Calculated properties

## barium calcium tungsten oxide [I4/m]
HSE results
mean atomic volume: 14.8 Å3/atom
experiment: volume 14.81 Å³/atom (diffraction)

## LaVN2 [I-42d]
r²SCAN results
mean atomic volume: 14.2 Å3/atom

## Y2Ru2Si [C2/c]
r²SCAN results
mean atomic volume: 19.6 Å3/atom

## NaRaCuF6 [P312]
r²SCAN results
mean atomic volume: 16.6 Å3/atom

## ordered InP0.5As0.25Sb0.25 [P3m1], -3% equibiaxial strain in (0001)
PET-OMAD-S (machine-learned potential) results
mean atomic volume: 27.1 Å3/atom

## UCuPN [P4/nmm]
r²SCAN results
mean atomic volume: 14.4 Å3/atom

## AgIn5 [Cmmm]
PET-OMat-S (machine-learned potential) results
remark: doubtful: it relaxed to a cell whose proportions differ from the given one's by over 8%
mean atomic volume: 25.6 Å3/atom

## Cs4TlBr5 [I4]
DFT-LDA results
mean atomic volume: 40.1 Å3/atom

## Pb7CdSn8Te16 [Cm], without spin polarization
HSEsol results
mean atomic volume: 31.8 Å3/atom

## ordered RbNaTe0.5S0.5 [P4mm]
r²SCAN+rVV10 results
mean atomic volume: 31.8 Å3/atom

## MnPuCl6 [C2/m]
r²SCAN+U+rVV10 results
mean atomic volume: 26.4 Å3/atom

## Rb3OsO5 [Cmcm]
r²SCAN results
mean atomic volume: 19.0 Å3/atom

## VCo [Pm-3m]
GGA-PBEsol results
mean atomic volume: 11.7 Å3/atom

## LiMo2O3(OH) [Cm]
r²SCAN+U results
mean atomic volume: 10.5 Å3/atom

## PtIrGeSi [Pm], +1.5% equibiaxial strain in (010)
GGA-PBEsol results
mean atomic volume: 15.3 Å3/atom

## PtAl3 [Cmcm]
GGA-PBEsol results
mean atomic volume: 15.0 Å3/atom

## CaMgZn2Ga2 [P-3m1]
r²SCAN results
mean atomic volume: 19.2 Å3/atom

## Na2Mg(SeO4)2·2H2O [P-1]
r²SCAN results
mean atomic volume: 10.8 Å3/atom

## Li8CdGa2 [R-3m]
r²SCAN results
mean atomic volume: 16.6 Å3/atom

## KMnBr2F [P4/mmm]
r²SCAN+U+rVV10 results
mean atomic volume: 24.1 Å3/atom

## LaFe4Sb12 [Im-3]
PBEsol, at 300 K with vibrations, on the crystal relaxed again in that results
mean atomic volume: 22.0 Å3/atom

## BaMnSi3O9 [P-6c2]
r²SCAN+U results
mean atomic volume: 12.9 Å3/atom

## Y6Au2N [P21/c]
r²SCAN results
mean atomic volume: 24.7 Å3/atom

## La2ZrScBiSb [Imm2]
r²SCAN+D3(BJ) results
mean atomic volume: 28.7 Å3/atom